First-principles data

Within DFT-r2SCAN, RbSmC2O6 in C2/c is found to have a magnetization M of 0.50 Bohr magnetons per atom.
Within DFT-r2SCAN, OsZn₃ in P6₃/mmc is found to have a magnetization M of 0.00 Bohr magnetons per atom.
Zn₃TeS₂ in Cc was studied in DFT-r2SCAN, where its magnetization M equals 0.00 Bohr magnetons per atom.
Within DFT (LDA), cubic perovskite SrFeO3 in Pm-3m is found to have a magnetization M of 0.67 Bohr magnetons per atom. In the lab, it shows a saturation moment per atom of 0.7 μB (in a saturating field, 4 K, pulsed-field magnetization along [111]).
Within DFT-r2SCAN, TiVGe in I4/mmm is found to have a magnetization M of 0.00 Bohr magnetons per atom.
Within DFT-r2SCAN, Hf₂Te in P6₃/mmc is found to have a magnetization M of 0.00 Bohr magnetons per atom.
Zr₄Co₂In₄Sn in P2/m was studied in DFT-r2SCAN, where its magnetization M equals 0.00 Bohr magnetons per atom.
Within r²SCAN+U, NaLaCoWO₆ in P2₁ is found to have a magnetization M of 0.00 Bohr magnetons per atom.
Within DFT-r2SCAN, Cu₄I₃Br in Pm is found to have a magnetization M of 0.00 Bohr magnetons per atom.
Cr₂TiNb₁₆VO₁₄ in P4/mmm was studied in DFT-r2SCAN (remark: the magnetic order is undecided), where its magnetization M equals 0.00 Bohr magnetons per atom.
Within r²SCAN+rVV10, LiBa₄GaSb₄ in Pban is found to have a magnetization M of 0.00 Bohr magnetons per atom.
Within DFT-r2SCAN, LiYSiO₄ in P2₁/c is found to have a magnetization M of 0.00 Bohr magnetons per atom.